Task: estimate the r2SCAN+rVV10 result for monoclinic FrCuCl₃ (#15).
Answer: maximum on-site magnetic moment 0.59 μ_B, magnetisation μ0M 0.00 T and energy of the lowest non-ferromagnetic order relative to the ferromagnetic state -3 meV per magnetic atom

Q: What does r2SCAN give for tetragonal CsTlO₂ (#140)?
A: The mean atomic volume is 23.4 A^3/atom.

Q: What does r2SCAN give for cubic Gd₃AuN (#221)?
A: The mean atomic volume is 22.2 A^3/atom.

Task: estimate the PBE result for a neutral Al vacancy (5-fold site) in AlBN2 (Cm) (under -0.5% of biaxial strain in the (001) plane (on the ordered crystal's own axes), 32-atom cell).
Answer: total magnetic moment per cell 1 μ_B

Task: estimate the r2SCAN+rVV10 result for tetragonal MnAgAs (#129).
Answer: density ρ 6.96 g/cm^3, energy relative to the most stable decomposition products 101 meV atom⁻¹ and atomization energy per atom 3.44 eV atom⁻¹

Q: What does PBEsol give for trigonal CdBeSeTe (#156)?
A: The formation enthalpy is -0.33 eV atom⁻¹.

Task: estimate the r2SCAN result for ilmenite-type CuVO₃ (#148).
Answer: energy relative to the most stable decomposition products -7 meV atom⁻¹

Q: What does r2SCAN give for orthorhombic lanthanum indate (LaInO₃) (#74)?
A: The G is 55.3 GPa and the Young's modulus is 148 GPa.

Task: estimate the PBE result for Ca4LaSbAs2 (I4/mcm).
Answer: density ρ 4.05 g/cm^3, atomization energy per atom 3.61 eV atom⁻¹ and N(EF) 0.55 per eV per atom

Q: What does r2SCAN give for rhombohedral Cu₃TaTe₃Se (#160)?
A: The calculated lowest direct band-gap energy E_dir is 1.774 eV.

Q: What does r2SCAN+rVV10 give for rhombohedral Mg₂PtTe (#166)?
A: The formation enthalpy is -0.50 eV atom⁻¹.

Task: estimate the PBEsol, from the optical spectrum result for o-MAX TiMo₂AlC₂ (wavelength: 633, thickness: 10).
Answer: plasma frequency of the Drude term 3.35 eV

Task: estimate the PBEsol result for monoclinic Cu₂CdSnO₄ (#12) (-1% biaxial strain parallel to (001)) (remark: doubtful).
Answer: minimum first-shell distance around Cu 1.831 Å and d_max from Cu to its first coordination shell 1.841 Å

Task: estimate the r2SCAN+rVV10 result for YFeO3 (P63/mmc).
Answer: magnetization M 0.00 μB per atom

Task: estimate the r2SCAN+D4 result for cubic phosphorus pentabromide (PBr₅) (#215).
Answer: mean atomic volume 36.6 A^3/atom
Experimentally, PBr5 (Pbcm) has a volume of 32.83 Å³/atom (diffraction).

Q: What does r2SCAN give for tetragonal barium manganese arsenide (BaMn₂As₂) (#139)?
A: The maximum on-site magnetic moment is 3.94 μ_B, the magnetisation μ0M is 0.00 T and the energy of the lowest non-ferromagnetic order relative to the ferromagnetic state is -441 meV per magnetic atom.
Experiment gives it an ordered moment of 3.88 μB (tetragonal ThCr2Si2-type, for Mn, 10 K, neutron powder diffraction).

Task: estimate the r2SCAN result for tetragonal Li₂FeGaO₄ (#121).
Answer: mean atomic volume 10.8 A^3/atom

Task: estimate the r2SCAN+rVV10 result for orthorhombic HgI₄ (#63).
Answer: density ρ 5.70 g/cm^3, atomization energy per atom 1.44 eV atom⁻¹ and N(EF) 0.18 per eV per atom

Task: estimate the PBEsol result for BAl2P2As (P3m1).
Answer: average electron effective mass 0.34 m0

Task: estimate the r2SCAN+rVV10 result for tetragonal CsBa₂HfS₄Cl (#140).
Answer: density ρ 4.59 g/cm^3, energy relative to the most stable decomposition products 38 meV atom⁻¹ and atomization energy per atom 5.08 eV atom⁻¹

Task: estimate the r2SCAN+rVV10 result for rhombohedral BiAs₃Te₆ (#166).
Answer: density ρ 6.70 g/cm^3, energy relative to the most stable decomposition products 30 meV atom⁻¹ and atomization energy per atom 2.72 eV atom⁻¹

Task: estimate the PBEsol result for Sr2TeSe (P4/mmm).
Answer: compression modulus 40 GPa

Q: What does PBE give for orthorhombic tellurium (Te) (#63)?
A: The density ρ is 5.50 g/cm^3, the atomization energy per atom is 2.31 eV atom⁻¹ and the N(EF) is 0.46 per eV per atom.
In experiments on Te (P3121), the cohesive energy is 2 eV per atom. In experiments on Te (rhombic (as listed), metallic), the density is 6.25 g/cm³.

Q: What does MACE-MPA-0 (machine-learned potential) give for hexagonal Au₂InSn (#187)?
A: The min. optical phonon freq. at Γ (imag. as negative) is 48.19 cm⁻¹.

Task: estimate the PBEsol result for rock-salt ZnO (Fm-3m).
Answer: C44 83.08 GPa, ν_VRH 0.335, longitudinal wave speed cL in a polycrystal 6.354 km s⁻¹, transverse elastic wave velocity in the polycrystal 3.163 km s⁻¹ and Debye temperature derived from elastic moduli 494.4 K
Experimentally, ZnO (P63mc) has a longitudinal speed of sound of 6.4 km/s (300 K), a transverse speed of sound of 2.84 km/s (Voigt-Reuss-Hill average of measured elastic constants) and a Debye temperature of 416 K. Experimentally, ZnO (hexagonal, P63mc) has a Poisson's ratio of 0.358 (polycrystal, 293 K).

Task: estimate the PBE result for monoclinic cesium orthoborate (Cs₃BO₃) (#9) (spin-unpolarized).
Answer: formation enthalpy -1.84 eV atom⁻¹

Task: estimate the r2SCAN result for tetragonal YIr₂Be₂ (#139).
Answer: density ρ 10.81 g/cm^3, atomization energy per atom 5.94 eV atom⁻¹ and N(EF) 0.27 per eV per atom

Task: estimate the r2SCAN result for orthorhombic Mn₃CoNi₂As₃ (#44).
Answer: mean atomic volume 14.5 A^3/atom

Task: estimate the r2SCAN result for Cr3MnB2 (F222).
Answer: density ρ 6.92 g/cm^3, energy relative to the most stable decomposition products 64 meV atom⁻¹, atomization energy per atom 4.58 eV atom⁻¹ and N(EF) 0.56 per eV per atom

Task: estimate the r2SCAN+U result for wolframite indium tantalate (#13).
Answer: formation enthalpy -2.73 eV atom⁻¹

Q: What does r2SCAN+rVV10 give for tetragonal TiSiAs (#129)?
A: The density ρ is 5.35 g/cm^3, the energy relative to the most stable decomposition products is 33 meV atom⁻¹, the atomization energy per atom is 4.95 eV atom⁻¹ and the N(EF) is 0.35 per eV per atom.

Q: What does HSE06 give for LuHfTaO6 (C2/c)?
A: The formation enthalpy is -3.41 eV atom⁻¹.